Within HISS, MgCd2Sn2Se5 in No. 160 (remark: doubtful) is found to have a theoretical energy band gap of 0.31 eV.
As measured, CuGaO2 (R-3m) has a band gap of 2.55 eV (powder, optical absorption). delafossite copper(I) gallium oxide in No. 166 was studied in vdW-DF2, where its theoretical energy band gap equals 1.11 eV.
Within r²SCAN+rVV10, Ba2YBiO6 in No. 12 is found to have a theoretical energy band gap of 2.76 eV.
Hf2SnSe4Te2 in C2/m (on the lattice of Hf2TiSe4Te2) was studied in rev-vdW-DF2, where its theoretical energy band gap equals 0.00 eV.
LiIr2AgO6 in No. 146 was studied in r2SCAN, where its theoretical energy band gap equals 0.00 eV.
Cs3CdGaTe4 in P212121 was studied in HSE06, where its theoretical energy band gap equals 2.69 eV.
Within r2SCAN, KPuP2S7 in No. 14 is found to have a theoretical energy band gap of 0.91 eV.
Within HSE06, Na2Y3(TeO3)4Cl3 in No. 15 is found to have a theoretical energy band gap of 4.69 eV.
Cd5SSe2Te2 in R3m (on the lattice of Hg5SSe2Te2) was studied in HSE06, where its theoretical energy band gap equals 0.97 eV.
A film, in (10-10) orientation, of CaMgAu2 (≈9-Å-thick layer, indices in the ordered crystal's lattice basis) was studied in vdW-DF-C09, where its theoretical energy band gap equals 0.00 eV.
Within LDA, CoNi2Cu in No. 123 is found to have a theoretical energy band gap of 0.00 eV.
Experiment gives LiSrAl3N4 (P-1) an optical gap of 4.7 eV. Within DD-r²SCANH with spin-orbit coupling, strontium lithium aluminum nitride in No. 2 (using the r²SCAN-relaxed structure) is found to have a theoretical energy band gap of 4.94 eV.
Within PBEsol+DMFT, Sc2Ni3Si in No. 194 is found to have a theoretical energy band gap of 0.00 eV.
SrAg2NiF6 in No. 14 was studied in HSE06, where its theoretical energy band gap equals 3.99 eV.
Within HSE06, Ba2La2NiTe2O12 in No. 148 is found to have a theoretical energy band gap of 4.64 eV.
Nd2Si3O9 in No. 193 was studied in HSE06 (remark: 4f levels left out), where its theoretical energy band gap equals 6.18 eV.
Within HSE06, PuSi2 in I41/amd (remark: not the ground state) is found to have a theoretical energy band gap of 0.00 eV.
the Ti5NbAl6 (001) surface in No. 71 (11.9 Å thin film) was studied in r2SCAN, where its theoretical energy band gap equals 0.00 eV.
Mg7Zn8AlOF31 in Cmm2 was studied in HSE06, where its theoretical energy band gap equals 4.95 eV.
Within PBEsol, MgIr2 in No. 194 is found to have a theoretical energy band gap of 0.00 eV.
Ga5Al3As8 in Amm2 was studied in BLYP, where its theoretical energy band gap equals 1.01 eV.
Within r2SCAN, Ta3Mo2Fe in P4/mmm is found to have a theoretical energy band gap of 0.00 eV.
Within r2SCAN, GaAlB2Sb4 in No. 25 (+2% isotropic strain within the (001) plane) (remark: doubtful: the gap is so narrow that the bands may be crossed or inverted) is found to have a theoretical energy band gap of 0.08 eV.
GeSi3 in No. 148 (+1% isotropic strain within the (0001) plane) was studied in vdW-DF-C09, where its theoretical energy band gap equals 0.00 eV.